PET-MAD-S 1.6 (machine-learned potential) gives rhombohedral In2B5N6P [R3m] (remark: without LO-TO splitting) an ω_max(Γ) of 1244 1/cm.
PBEsol predicts that tetragonal CsK2AsO4 [I-42m] (remark: without LO-TO splitting) has an ω_max(Γ) of 763 1/cm.
r2SCAN gives orthorhombic Y2Si(PO4)2(P2O7) [P21212] (remark: without LO-TO splitting) an ω_max(Γ) of 1239 1/cm.
PBEsol predicts that ZnTe [F-43m] (+0.5% uniaxial strain along [111]) (remark: without LO-TO splitting) has an ω_max(Γ) of 181 1/cm. When unstrained ZnTe (F-43m) is measured, the highest zone-centre phonon is 176.8 cm⁻¹ (inelastic neutron scattering at room temperature).
CHGNet 0.3.0 (machine-learned potential) gives rhombohedral CdZn4Se4Te [R3m] (remark: without LO-TO splitting) an ω_max(Γ) of 188 1/cm.
GFN1-xTB (tight binding) predicts that zinc-blende indium nitride (remark: without LO-TO splitting) has an ω_max(Γ) of 425 1/cm. In the lab, InN (F-43m) shows a highest zone-centre phonon of 457 cm⁻¹ (film, Raman scattering).
PBEsol gives NaSr4B3N6 [Im-3m] (remark: without LO-TO splitting) an ω_max(Γ) of 1690 1/cm.
HSE06 predicts that triclinic Zr3TiNb4O12N4 [P1] (remark: without LO-TO splitting) has an ω_max(Γ) of 840 1/cm.
r2SCAN predicts that cubic BiMg2O4 [Fd-3m] (remark: without LO-TO splitting) has an ω_max(Γ) of 625 1/cm.
r2SCAN gives rhombohedral PbMnF6 [R-3] (at the lattice parameters of PbReF6) (remark: doubtful: it relaxed to a cell whose proportions differ from the given one's by over 8%; without LO-TO splitting) an ω_max(Γ) of 593 1/cm.
r2SCAN gives ferroelectric cesium dihydrogen phosphate (remark: without LO-TO splitting) an ω_max(Γ) of 2949 1/cm. When it is measured, the highest zone-centre phonon is 2680 cm⁻¹ (80 K, Raman).
HSE06 predicts that monoclinic SnTaNbO6 [Cm] (+1% equibiaxial strain in (001)) (remark: without LO-TO splitting) has an ω_max(Γ) of 886 1/cm.
PBEsol gives cubic Ba2GaVO6 [Fm-3m] (remark: without LO-TO splitting) an ω_max(Γ) of 723 1/cm.
PBEsol predicts that monoclinic V3W6Mo2 [C2/m] (remark: without LO-TO splitting) has an ω_max(Γ) of 276 1/cm.
MACE-MPA-0 (machine-learned potential) gives tetragonal TaVCr4Ga2 [I4/mmm] (remark: without LO-TO splitting) an ω_max(Γ) of 270 1/cm.
r2SCAN predicts that cubic Mg3Ir3Si8 [F-43m] (remark: without LO-TO splitting) has an ω_max(Γ) of 453 1/cm.
PET-OMat-S (machine-learned potential) gives hexagonal LiMgSb [P63mc] (remark: without LO-TO splitting) an ω_max(Γ) of 267 1/cm.
PET-OMat-S+D3(BJ) (machine-learned potential) predicts that Li2HfCl6 [R-3] (-1% uniaxial strain along [11-20]) (remark: without LO-TO splitting) has an ω_max(Γ) of 333 1/cm.
rVV10 predicts that GeIn4STe6 [P-3m1] (on the lattice of GeAs4STe6) (remark: without LO-TO splitting) has an ω_max(Γ) of 182 1/cm.
HSE06 gives RuRh2Pt [I-4m2] (+1% uniaxial strain along [001]) (remark: without LO-TO splitting) an ω_max(Γ) of 216 1/cm.
r2SCAN gives cubic tricopper silicide [Pm-3m] (remark: without LO-TO splitting) an ω_max(Γ) of 283 1/cm.
PET-OMat-S (machine-learned potential) predicts that orthorhombic LaScNiCu [Amm2] (remark: without LO-TO splitting) has an ω_max(Γ) of 193 1/cm.
r2SCAN predicts that rhombohedral InNbF6 [R-3] (remark: without LO-TO splitting) has an ω_max(Γ) of 658 1/cm.
PBEsol gives tetragonal YTa2Si2C [P4/mmm] (remark: without LO-TO splitting) an ω_max(Γ) of 681 1/cm.
PET-OMat-S (machine-learned potential) gives trigonal La3Bi2Se [P-3m1] (remark: without LO-TO splitting) an ω_max(Γ) of 145 1/cm.
r2SCAN predicts that orthorhombic Pt2Ag3 [Immm] (remark: without LO-TO splitting) has an ω_max(Γ) of 170 1/cm.
r2SCAN gives orthorhombic Bi2TiO5 [Cmc21] (remark: without LO-TO splitting) an ω_max(Γ) of 864 1/cm.
PBEsol gives monoclinic GaAl2N2P [Cm] (+2.4% equibiaxial strain in (100)) (remark: without LO-TO splitting) an ω_max(Γ) of 654 1/cm.
r²SCAN+rVV10 gives monoclinic HgAs2 [C2/m] (remark: has imaginary modes; without LO-TO splitting) an ω_max(Γ) of 279 1/cm.
r2SCAN gives trigonal Li2BaMg(PO4)2 [P-3] (remark: without LO-TO splitting) an ω_max(Γ) of 1079 1/cm.
r2SCAN gives orthorhombic potassium tetrafluorocuprate(II) [Cmce] (remark: without LO-TO splitting) an ω_max(Γ) of 482 1/cm.
r²SCAN+rVV10 gives orthorhombic P3N3Cl3F3 [Cmc21] (remark: without LO-TO splitting) an ω_max(Γ) of 1244 1/cm.